With PBEsol, we obtain for ZnCdS₂ (space group P4̄m2) a mean linear thermal expansion coefficient at 300 K of 5.303 10⁻⁶/K, a mean Grüneisen parameter at 300 K of 0.638, a heat capacity at constant pressure at 300 K of 91.64 J/(mol K) and an entropy at 298.15 K of 131.40 J/(mol K).
In the lab, LiBr (Fm-3m) shows a linear thermal expansion coefficient of 50 10⁻⁶/K (NaCl type), a Grüneisen parameter of 1.94 (NaCl structure, from thermal data), a heat capacity of 48.9 J/(mol K) (300 K) and a standard entropy of 74.27 J/(mol K) (298.15 K). With PET-OMAD-S (machine-learned potential), we obtain for rock-salt LiBr (space group Fm3̄m) a mean linear thermal expansion coefficient at 300 K of 38.45 10⁻⁶/K, a mean Grüneisen parameter at 300 K of 1.737, a heat capacity at constant pressure at 300 K of 49.98 J/(mol K) and an entropy at 298.15 K of 72.66 J/(mol K).